Calculated properties

Au2In2Sb (P-3m1); DFT (LDA); ΔEf -0.12 eV atom⁻¹
LiAg3Ni2O6 (C2/m); r²SCAN+U; ΔEf -0.83 eV atom⁻¹
SrAg2CuCl6 (P1); r²SCAN+rVV10; ΔEf -1.31 eV atom⁻¹
LiH (Fm-3m); vdW-DF2; ΔEf -0.56 eV atom⁻¹ [measured: formation enthalpy -90.54 kJ/mol (powder, 298.15 K, National Bureau of Standards evaluation of thermochemical measurements)]
Sr3Ir4Zn4 (I-43m); DFT-r2SCAN; ΔEf -0.38 eV atom⁻¹
La3AgAu3 (Imm2); DFT-r2SCAN; ΔEf -0.75 eV atom⁻¹
uranyl selenite (UO2(SeO3)) (P21/m); r²SCAN+rVV10; ΔEf -2.23 eV atom⁻¹ [measured: formation enthalpy -1520 kJ/mol (298.15 K, National Bureau of Standards evaluation of thermochemical measurements)]
Zr3Cu4Zn2 (P-3m1); DFT-r2SCAN; ΔEf -0.17 eV atom⁻¹